When HfGe2 (Cmcm) is measured, the volume is 18.03 Å³/atom (diffraction). We ran r2SCAN on C49 hafnium digermanide and found that its relative volume increase due to zero-point motion is 0.36 % of volume, its volume V at room temperature is 17.98 Å3/atom, its crystal density (300 K) is 9.97 g/cm³, its static bulk modulus B_0 is 119 GPa, its incompressibility at 0 K is 118 GPa and its incompressibility at room temperature is 115 GPa.